Simulation summary

PET-OMat-S+D3(BJ) (machine-learned potential) run on InAl2NAs2 (space group I-4m2) (remark: without LO-TO splitting) finished: maximum zone-center phonon frequency (no LO-TO splitting) = 444 cm-1
GGA-PBEsol run on rosiaite-type SrSb2O6 (remark: without LO-TO splitting) finished: maximum zone-center phonon frequency (no LO-TO splitting) = 648 cm-1
r²SCAN run on K2NiF4-type ZnK2F4 (remark: without LO-TO splitting) finished: maximum zone-center phonon frequency (no LO-TO splitting) = 430 cm-1
DFT-LDA run on B2 AlRh (space group Pm-3m), in the unit cell of RhGa (remark: without LO-TO splitting) finished: maximum zone-center phonon frequency (no LO-TO splitting) = 274 cm-1
r²SCAN run on tetragonal NaBF4 (space group I41/a) (remark: without LO-TO splitting) finished: maximum zone-center phonon frequency (no LO-TO splitting) = 1100 cm-1
GGA-PBEsol run on B2 IrAl (space group Pm-3m), at 10 GPa (remark: without LO-TO splitting) finished: maximum zone-center phonon frequency (no LO-TO splitting) = 320 cm-1
PET-MAD-S 1.6 (machine-learned potential) run on trigonal Ta2HfCN2 (space group P3m1) (remark: without LO-TO splitting) finished: maximum zone-center phonon frequency (no LO-TO splitting) = 611 cm-1
r²SCAN run on cubic BePb2TeO6 (space group Fm-3m) (remark: without LO-TO splitting) finished: maximum zone-center phonon frequency (no LO-TO splitting) = 714 cm-1
GGA-PBEsol run on trigonal Mg2LaGe2 (space group P-3m1) (remark: without LO-TO splitting) finished: maximum zone-center phonon frequency (no LO-TO splitting) = 244 cm-1
GGA-PBEsol run on NiCu2Al (space group P2/m) (remark: without LO-TO splitting) finished: maximum zone-center phonon frequency (no LO-TO splitting) = 334 cm-1
GGA-PBEsol run on rhombohedral ordered Mg0.5Cd0.5Se (space group R-3m) (remark: without LO-TO splitting) finished: maximum zone-center phonon frequency (no LO-TO splitting) = 249 cm-1
GGA-PBE run on hcp Re, at 6 gigapascals (remark: without LO-TO splitting) finished: maximum zone-center phonon frequency (no LO-TO splitting) = 115 cm-1
DFT-LDA run on tetragonal AlCuIr2 (space group P4/mmm) (remark: without LO-TO splitting) finished: maximum zone-center phonon frequency (no LO-TO splitting) = 329 cm-1
PET-OMAD-S (machine-learned potential) run on α-Sc, ε_[0001] = -3%, uniaxial (remark: without LO-TO splitting) finished: maximum zone-center phonon frequency (no LO-TO splitting) = 229 cm-1 [experimental value: unstrained Sc (P63/mmc): highest zone-centre phonon 230.5 cm⁻¹ (inelastic neutron scattering)]
GGA-PBEsol run on tetragonal GaRu2Ti (space group P4/mmm) (remark: without LO-TO splitting) finished: maximum zone-center phonon frequency (no LO-TO splitting) = 270 cm-1
PET-OMAD-S (machine-learned potential) run on hexagonal diamond (C) (remark: without LO-TO splitting) finished: maximum zone-center phonon frequency (no LO-TO splitting) = 1279 cm-1 [experimental value: C (diamond, Fd-3m): highest zone-centre phonon 1332 cm⁻¹ (single crystal, Raman)]
PET-OMAD-S (machine-learned potential) run on tetragonal Mo2Ta (space group I4/mmm) (remark: without LO-TO splitting) finished: maximum zone-center phonon frequency (no LO-TO splitting) = 266 cm-1
r2SCAN+rVV10 run on trigonal K2NaB3F12 (space group P-3c1) (remark: without LO-TO splitting) finished: maximum zone-center phonon frequency (no LO-TO splitting) = 1155 cm-1
PW91 run on B2 GaRu (space group Pm-3m) (remark: without LO-TO splitting) finished: maximum zone-center phonon frequency (no LO-TO splitting) = 199 cm-1
GGA-PBEsol run on trigonal TiHf2C3 (space group P-3m1) (remark: without LO-TO splitting) finished: maximum zone-center phonon frequency (no LO-TO splitting) = 686 cm-1
GGA-PBEsol run on L21 Zn2AgAu, (001) biaxial strain, ε = +2.4% (remark: without LO-TO splitting) finished: maximum zone-center phonon frequency (no LO-TO splitting) = 156 cm-1
r2SCAN+rVV10 run on NaBeBO3 (space group Cc) (remark: without LO-TO splitting) finished: maximum zone-center phonon frequency (no LO-TO splitting) = 1383 cm-1
r²SCAN run on Ti2RuAl (space group P4/mmm) (remark: without LO-TO splitting) finished: maximum zone-center phonon frequency (no LO-TO splitting) = 329 cm-1
GGA-PBEsol run on tetragonal VWC (space group I-4m2) (remark: without LO-TO splitting) finished: maximum zone-center phonon frequency (no LO-TO splitting) = 850 cm-1
GGA-PBEsol run on tetragonal BAlP2 (space group P-4m2) (remark: without LO-TO splitting) finished: maximum zone-center phonon frequency (no LO-TO splitting) = 666 cm-1
GGA-PBEsol run on w-BN (space group P63mc) (remark: without LO-TO splitting) finished: maximum zone-center phonon frequency (no LO-TO splitting) = 1116 cm-1 [experimental value: BN (hexagonal, AA' stacking, P63/mmc): highest zone-centre phonon 1367 cm⁻¹ (infrared spectroscopy)]
GGA-PBEsol run on zinc-blende AlAs (space group F-43m) (remark: without LO-TO splitting) finished: maximum zone-center phonon frequency (no LO-TO splitting) = 354 cm-1 [experimental value: highest zone-centre phonon 363 cm⁻¹ (zinc blende, Raman)]
PET-OMAD-S (machine-learned potential) run on δ′-Al3Li (space group Pm-3m) (remark: without LO-TO splitting) finished: maximum zone-center phonon frequency (no LO-TO splitting) = 366 cm-1
GGA-PBEsol run on tetragonal ordered Sn0.5Ge0.25Si0.25 (space group P-4m2) (remark: without LO-TO splitting) finished: maximum zone-center phonon frequency (no LO-TO splitting) = 328 cm-1
r2SCAN+D4 run on Ta2O3BrCl3 (space group C2/m) (remark: without LO-TO splitting) finished: maximum zone-center phonon frequency (no LO-TO splitting) = 886 cm-1
PET-OMat-S (machine-learned potential) run on GaAl2P2N (space group Cm) (remark: without LO-TO splitting) finished: maximum zone-center phonon frequency (no LO-TO splitting) = 615 cm-1
GGA-PBE run on AlB2-type YB2 (space group P6/mmm) (remark: without LO-TO splitting) finished: maximum zone-center phonon frequency (no LO-TO splitting) = 603 cm-1